r2SCAN+rVV10 run on triclinic AmSe2I2 (space group P-1, #2) finished: N(E_F) with SOC = 0.29 per eV per atom
DFT-r2SCAN run on cubic Cu3NbO6 (space group Ia-3, #206) finished: modulus of rigidity = 68 GPa, Young's modulus E = 182 GPa
GW (G₀W₀@r2SCAN) run on spinel HgIn2S4 finished: computed min. direct gap = 1.74 eV, Z factor at the valence band edge = 0.75, quasiparticle residue at the bottom of the conduction band = 0.79, computed SOC-corrected band gap = 1.49 eV, computed minimum vertical band gap in the presence of SOC = 1.71 eV; vs expt.: smallest direct gap = 1.75 eV (optical reflection), band gap = 2.0 eV (spinel, 300 K, direct, optical)
DFT-r2SCAN run on tetragonal Hf2AuSi2 (space group P4/mbm, #127) finished: worst-axis ρ_0λ = 28.6 ×10⁻¹⁶ Ω m²
DFT-r2SCAN run on orthorhombic NaCuPaSe3 (space group Cmcm, #63) finished: magnetic moment = 0.00 μ_B/atom
r2SCAN + SOC run on Pb4ScTa3O13 (space group R3m) finished: VB spin splitting = 6 meV, valence-band spin-splitting constant = 0.09 eV Å, spin splitting of the conduction band = 0.00 meV, SOC-induced spin-splitting parameter α (conduction band) = 0.12 eV Å
DFT-r2SCAN run on tetragonal NiAuZn6 (space group P4/mmm, #123) finished: modulus of rigidity = 38.5 GPa, Young's modulus E = 105 GPa, Poisson's ratio = 0.36, ρ_calc = 9.82 g/cm^3, inverse volume compressibility = 125 GPa, universal anisotropy index A^U = 1.5
r2SCAN with HSE06 band edges run on monoclinic PbTiO3 (space group C2/c, #15), antisite Ti on the Pb sublattice finished: ZPL (h⁺ capture at q = +1) = 2.99 eV, Franck–Condon shift for hole capture at charge +1 = 0.93 eV, average vibrational quantum for hole capture by a center of charge +1 = 73 meV, lower limit of the Huang-Rhys parameter for hole capture at q = +1 = 12.7, classical activation energy for non-radiative capture of a hole by the defect with charge +1 = 1.14 eV, PL band maximum ħω_max for radiative capture of a VBM hole in charge state +1 = 2.06 eV
r2SCAN+rVV10 run on trigonal CsAgB2Cl8 (space group P-3, #147) finished: in-plane (ab) electron effective mass = 1.2 m_e, electron effective mass m_e* along the c direction = 0.94 m_e
DFT-HSE06 run on rhombohedral NbCo3NiAg (space group R3m, #160), under 4 GPa pressure finished: computed VBM–CBM gap = 0.00 eV
r2SCAN+U run on CrVO4-type VPO4 (space group Cmcm) finished: computed VBM–CBM gap = 1.50 eV
DFT-r2SCAN run on rhombohedral Pd6Bi (space group R-3m, #166) finished: average Bader volume per Pd atom = 15.9 Å³, average Bader volume per Bi atom = 18.0 Å³
DFT-r2SCAN run on CIPS (CuInP2S6) (space group Cc) (remark: signs depend on the cell's orientation) finished: d33 coefficient for second-harmonic generation = -8.27 pm/V, d32 coefficient for second-harmonic generation = -3.37 pm/V, d31 coefficient for second-harmonic generation = -2.98 pm/V, d12 coefficient for second-harmonic generation = -1.50 pm/V, d11 coefficient for second-harmonic generation = 0.84 pm/V, d13 coefficient for second-harmonic generation = -0.49 pm/V
DFT-r2SCAN run on RbGd(NH2)4 (space group C2/c) finished: separation of the two highest valence bands in the VBM spin channel = 0.01 eV
DFT-r2SCAN run on rhombohedral Ag6ZnGa8 (space group R-3, #148) (remark: metallic, and in good metals electrons carry most of the heat) finished: bulk modulus divided by modulus of rigidity = 4.93, compressional wave velocity = 3.43 km s⁻¹, transverse sound velocity = 1.37 km s⁻¹, average sound velocity = 1.55 km s⁻¹, θ_Debye = 177 K, κ_ph,min = 0.50 W/m-K
r2SCAN+rVV10 run on LiSrGdSe3 (space group C2/m) finished: E_form = -2.07 eV atom⁻¹